{"compound": "Cs2NaGdH4F2", "space_group": "I4/mmm", "method": "PBEsol ΔSCF, scaled to measurement", "estimated lowest 4f→5d absorption energy of Ce³⁺ [eV]": 2.36}
{"compound": "tetragonal Ba4SrH4(CN2)3", "space_group": "P4/mbm", "method": "PBEsol ΔSCF, scaled to measurement", "estimated lowest 4f→5d absorption energy of Ce³⁺ [eV]": 2.07}